When gallium antimonate (GaSbO₄) (I4₁md) is calculated with r2SCAN meta-GGA, the net magnetization is 0.0 μB per atom.

We ran MEAM (force field) on MnCo (Pm3̄m) (+1.2% equibiaxial strain in (110)) and found that its lowest zone-center optical phonon frequency (negative if imaginary) is 211.8 cm^-1.

When BaCaAl₄O₈ (Pm) is calculated with SCAN, the median ħω of optical transitions is 12.38 eV.

When PNO₂Br₆ (C2/m) is calculated with HSE06+D3(BJ), the formation energy is -0.2 eV atom⁻¹.

When nickel(II) telluride (NiTe) (R3m) is calculated with r2SCAN+SOC, the volume is 19 Å³ per atom. Experiment gives NiTe (P63/mmc) a volume of 18.15 Å³/atom (diffraction).

When Na₃Cr₃SiSe₈ (R3̄m) is calculated with r2SCAN meta-GGA, the me* in the ab plane is 0.45 m₀ and the effective electron mass in the c direction is 1.2 m₀.

We ran mBEEF on In2AlAs2Sb (I-4m2) (at 6 GPa) and found that its volume is 26 Å³ per atom.

When Y₃Rh₂AgIn₃ (P6̄2m) is calculated with r2SCAN meta-GGA, the electron–phonon mass-enhancement parameter λ is 0.44, the partial λ of the lowest three phonon branches relative to λ_tot is 25 %, the superconducting transition temperature is 0.40 K, the anisotropic Tc is 0.39 K, the Tc^McMillan is 0.46 K and the Tc (Allen-Dynes) is 0.47 K.

We ran r2SCAN meta-GGA on K₂MgV₂O₇ (P4₂/mnm) and found that its B/G ratio is 2.25, its longitudinal sound velocity is 4.91 km/s, its transverse elastic wave velocity vt is 2.60 km/s, its Debye sound velocity vD is 2.90 km/s, its T_Debye is 339 K and its glass limit of κ_lat is 0.86 W/m·K.

When AgVP₂O₇ (P2₁/c) is calculated with r2SCAN+U, the site-projected magnetic moment of V is 1.55 μB.

When CaHf2Rh3 (P4/mmm) is calculated with r2SCAN meta-GGA, the width of the energy range where the principal components of Re ε differ in sign is 0.00 eV and the mean imaginary part of the interband dielectric function from 800 to 2500 nm is 33.

When HfTi₃N₅ (Cm) is calculated with r2SCAN meta-GGA, the net magnetization is 0.0 μB per atom.

When MnC12N4H8Se2Cl2 (P-1) is calculated with r2SCAN+rVV10, the largest phonon frequency in the Brillouin zone is 3212 cm^-1, the arithmetic mean of the phonon frequencies is 928 cm^-1, the Debye temperature from the mean phonon frequency is 1781 K, the width of the largest phonon bandgap is 1524 cm^-1, the phonon zero-point energy EZP is 172.7 meV atom⁻¹ and the isochoric specific heat capacity (298 K) is 0.673 kJ/(kg K).

When Nb₃Mo₃SnSi (R3) is calculated with r2SCAN meta-GGA, the unscreened Drude plasma energy is 3.00 eV, the position of the lowest plasmon resonance is 20.36 eV, the αs (opaque sample) is 38 %, the visible light transmission (VLT) through a 10 nm film is 14 %, the width of the energy range where the principal components of Re ε differ in sign is 0.00 eV and the mean imaginary part of the interband dielectric function from 800 to 2500 nm is 54.

We ran r2SCAN meta-GGA on calcium (Ca) (R3̄m) and found that its mean Ca Bader volume is 37.5 Å^3.

When Sc2CuAl (Fm-3m) is calculated with r2SCAN meta-GGA, the imaginary part of the interband dielectric function at 0.5 eV is 46, the imaginary part of the interband dielectric function at 0.75 eV is 9.9, the imaginary part of the interband dielectric function at 1 eV is 9.1, the imaginary part of the interband dielectric function at 1.25 eV is 15, the imaginary part of the interband dielectric function at 1.5 eV is 21 and the imaginary part of the interband dielectric function at 2 eV is 16.

When tetragonal Pt₂Si(112) on top of cubic CoAl₂O₄(110) is calculated with r2SCAN+rVV10 (remark: this method failed a lab check: work of separation), the ideal work of separation (W_sep) is 1.35 J/m2.

We ran r2SCAN meta-GGA on γ′-trinickel aluminide and found that its modulus of rigidity is 102 GPa and its Young's modulus (Y) is 261 GPa. In the lab, it shows a shear modulus of 77.3 GPa (L1_2) and a Young's modulus of 200 GPa.

We ran r2SCAN+U on CsMo₂O₂(PO₄)(P₂O₇) (P2/c) and found that its net magnetization is 0.0 μB per atom.

When C₁₀H₇N₃O₅Zn (Cc) is calculated with r2SCAN+SOC, the magnitude of the valence-band spin splitting is 3 meV and the conduction-band spin splitting is 0.00 meV.

We ran LDA+U on SrVF₆ (R3̄m) (+2% biaxial strain parallel to (112̄0), zero out-of-plane strain) and found that its net magnetization is 0.1 μB per atom.

When NiPt₆Ga₂ (C2/m) is calculated with r2SCAN meta-GGA, the average net Bader charge per Ni atom is 0.46 e, the average net Bader charge per Pt atom is -0.39 e and the average net Bader charge per Ga atom is 0.94 e.

When BaPbHfNbO6 (I-4m2) is calculated with r2SCAN meta-GGA (remark: doubtful: the average over energy may be far from the value at the Fermi level itself, and can even change the other way), the density of states within about 0.4 eV of the Fermi energy is 0.322 states/eV per atom.

We ran HSE06 hybrid DFT on Sr₄AsPBr₂ (P2/m) and found that its calculated energy gap is 2.1 eV.